When ordered Cd$_{0.4}$Zn$_{0.6}$S$_{0.2}$Se$_{0.8}$ [No. 5] is calculated with PET-OMAD-S (machine-learned potential) (remark: without LO-TO splitting), the top zone-centre optical mode is 300 1/cm.
When TlCdRhCl$_{6}$ [No. 149] (biaxially strained by -1% in the (10-10) plane) is calculated with GGA-PBEsol (remark: without LO-TO splitting), the top zone-centre optical mode is 323 1/cm.
When Li$_{3}$AuCl$_{4}$ [No. 160] is calculated with GGA-PBEsol (remark: without LO-TO splitting), the top zone-centre optical mode is 414 1/cm.
When SrNiCl$_{6}$ [No. 148] is calculated with PET-OMAD-S (machine-learned potential) (remark: without LO-TO splitting), the top zone-centre optical mode is 350 1/cm.
When TiSeTe [P-3m1] (on the lattice of HfSeTe) is calculated with r2SCAN+D3(BJ) (remark: without LO-TO splitting), the top zone-centre optical mode is 257 1/cm.
When Cu3Sn4 [C2/m] (+1.12% shear strain between [100] and [010]) is calculated with GGA-PBEsol (remark: without LO-TO splitting), the top zone-centre optical mode is 188 1/cm.
When AsP [No. 164] is calculated with LDA (remark: doubtful: it relaxed to a cell whose proportions differ from the given one's by over 8%; without LO-TO splitting), the top zone-centre optical mode is 413 1/cm.
When V2ZrTiN4 [Cmmm] is calculated with PET-MAD-S 1.6 (machine-learned potential) (remark: not the ground state; without LO-TO splitting), the top zone-centre optical mode is 657 1/cm.
We ran GGA-PBEsol on Ta$_{2}$Pb [No. 139] (biaxially strained by -1.2% in the (110) plane) (remark: without LO-TO splitting) and found that its top zone-centre optical mode is 169 1/cm.
When KAuCdS2 [P2/c] is calculated with PET-MAD-S 1.6 (machine-learned potential) (remark: without LO-TO splitting), the top zone-centre optical mode is 338 1/cm.
We ran GGA-PBEsol on ordered AlP$_{0.2}$Sb$_{0.8}$ [No. 82] (biaxially strained by +1.2% in the (001) plane) (remark: without LO-TO splitting) and found that its top zone-centre optical mode is 384 1/cm.
When orthorhombic lanthanum orthotantalate (biaxially strained by +3% in the (100) plane) is calculated with GGA-PBEsol (remark: without LO-TO splitting), the top zone-centre optical mode is 803 1/cm. Measurements on unstrained LaTaO4 (P21/c) find a highest zone-centre phonon of 832 cm⁻¹ (polycrystal, 97.5% dense, infrared reflectivity fit).
When Pb$_{2}$CdSnTe$_{4}$ [No. 160] (+1% strain applied along the [0001] axis) is calculated with r²SCAN (remark: without LO-TO splitting), the top zone-centre optical mode is 129 1/cm.
When zinc aluminum sulfide [No. 111] is calculated with GGA-PBEsol (remark: without LO-TO splitting), the top zone-centre optical mode is 472 1/cm.
We ran r²SCAN on Na$_{2}$Tl$_{2}$B$_{10}$O$_{17}$ [No. 15] (remark: without LO-TO splitting) and found that its top zone-centre optical mode is 1490 1/cm.
When Ba2HgS5 [Pnma] is calculated with r2SCAN+rVV10 (remark: without LO-TO splitting), the top zone-centre optical mode is 462 1/cm.